Calculated properties

r²SCAN predicts that V3N2 in R-3m has a maximum atomic magnetic moment μ_max of 1.13 μ_B, a magnetization of 0.00 T, an abs(P(EF)) of 0.0 % and an energy change from FM to the most stable non-FM ordering of -122 meV per magnetic atom. r²SCAN+rVV10 gives hexagonal NeMoI₃ in P6̄, hexagonal a maximum atomic magnetic moment μ_max of 2.02 μ_B and a magnetization of 0.00 T. r²SCAN gives orthorhombic calcium osmium oxide CaOsO₃ in Cmcm, orthorhombic a maximum atomic magnetic moment μ_max of 0.85 μ_B, a magnetization of 0.00 T and an energy change from FM to the most stable non-FM ordering of -135 meV per magnetic atom. r²SCAN+U gives orthorhombic magnesium manganese iron oxide MgMnFeO₄ in Imma, orthorhombic a maximum atomic magnetic moment μ_max of 3.99 μ_B, a magnetization of 0.00 T and an energy change from FM to the most stable non-FM ordering of -21 meV per magnetic atom. Experiment gives MnCr2S4 (Fd-3m) an ordered moment of 4.7 μB (for Mn, at 4.2 K, by neutron diffraction) and a saturation moment per atom of 0.181 μB (spinel, 4.2 K, at 10 kOe). HSE predicts that spinel MnCr2S4 in Fd-3m has a maximum atomic magnetic moment μ_max of 4.30 μ_B, a magnetization of 0.98 T and an energy change from FM to the most stable non-FM ordering of 5 meV per magnetic atom. r²SCAN gives trigonal chromium uranium oxide Cr₂UO₆ in P3̄1m, trigonal a maximum atomic magnetic moment μ_max of 2.29 μ_B, a magnetization of 0.00 T and an energy change from FM to the most stable non-FM ordering of -50.2 meV per magnetic atom. r²SCAN gives orthorhombic intermetallic Tb₆Co₂Ga in Immm, orthorhombic (remark: 4f moments left out) a maximum atomic magnetic moment μ_max of 1.01 μ_B, a magnetization of 0.00 T, an abs(P(EF)) of 0.0 % and an energy change from FM to the most stable non-FM ordering of -6 meV per magnetic atom. GGA-PBE predicts that orthorhombic lithium manganese germanide LiMn₂Ge in Cmcm, orthorhombic has a maximum atomic magnetic moment μ_max of 2.94 μ_B, a magnetization of 0.00 T, an abs(P(EF)) of 0.0 % and an energy change from FM to the most stable non-FM ordering of -159 meV per magnetic atom. r²SCAN predicts that hexagonal Mn₂SeS in P6̄m2, hexagonal has a maximum atomic magnetic moment μ_max of 4.27 μ_B, a magnetization of 0.00 T and an energy change from FM to the most stable non-FM ordering of -199 meV per magnetic atom. r²SCAN+U+rVV10 gives monoclinic manganese molybdenum oxide Mn₂MoO₄ in C2/c, monoclinic a maximum atomic magnetic moment μ_max of 4.04 μ_B, a magnetization of 0.00 T and an energy change from FM to the most stable non-FM ordering of -90.2 meV per magnetic atom. r²SCAN+rVV10 gives Cs2OsCl6 in Fm-3m a maximum atomic magnetic moment μ_max of 1.21 μ_B, a magnetization of 0.09 T and an energy change from FM to the most stable non-FM ordering of 1 meV per magnetic atom. r²SCAN+rVV10 gives orthorhombic potassium titanium tungsten phosphide K₄TiWP₄ in I222, orthorhombic (remark: the magnetic order is undecided) a maximum atomic magnetic moment μ_max of 0.81 μ_B, a magnetization of 0.00 T and an energy change from FM to the most stable non-FM ordering of -1 meV per magnetic atom. r²SCAN predicts that tetragonal uranium tantalum nitride UTa₄N₄ in I4/m, tetragonal has a maximum atomic magnetic moment μ_max of 1.69 μ_B, a magnetization of 0.00 T and an abs(P(EF)) of 0.0 %. r²SCAN+U gives tetragonal aluminum vanadium oxide AlV₂O₄ in I4₁/amd, tetragonal a maximum atomic magnetic moment μ_max of 1.82 μ_B and a magnetization of 0.00 T. Experimentally, CrF2 (P21/c) has an ordered moment of 3.96 μB (distorted rutile, for Cr). HSE06+D3 gives monoclinic chromium fluoride CrF₂ in P2₁/c, monoclinic a maximum atomic magnetic moment μ_max of 3.12 μ_B, a magnetization of 0.00 T and an energy change from FM to the most stable non-FM ordering of -5 meV per magnetic atom. r²SCAN predicts that Ca2EuNbO6 in R3 has a maximum atomic magnetic moment μ_max of 5.93 μ_B, a magnetization of 0.51 T and an energy change from FM to the most stable non-FM ordering of 1 meV per magnetic atom.